Formula	Space group	Case	Method	Remark	Result
Cs6SI2Cl2	#12	-	r²SCAN+rVV10	-	mean electron mass 0.54 m_e
SrN	C2/m	at 300 K	DFT-r2SCAN	-	median speed (heat carriers along the worst direction) 1.8 km/s
Sn6Ge5Si	#156	substitutional Al on the Ge site (Al_Ge) (site 2 of 5), 1 out of 15	DFT (LDA)	doubtful: it includes the strain energy of another functional's geometry	substitution energy -0.34 eV
clinopyroxene CaZnGe2O6	-	-	a hybrid's calculation of manganese's light (HSE06 ΔSCF on r²SCAN+U's structure, scaled to measurement)	-	energy of Mn²⁺'s emission 1.848 eV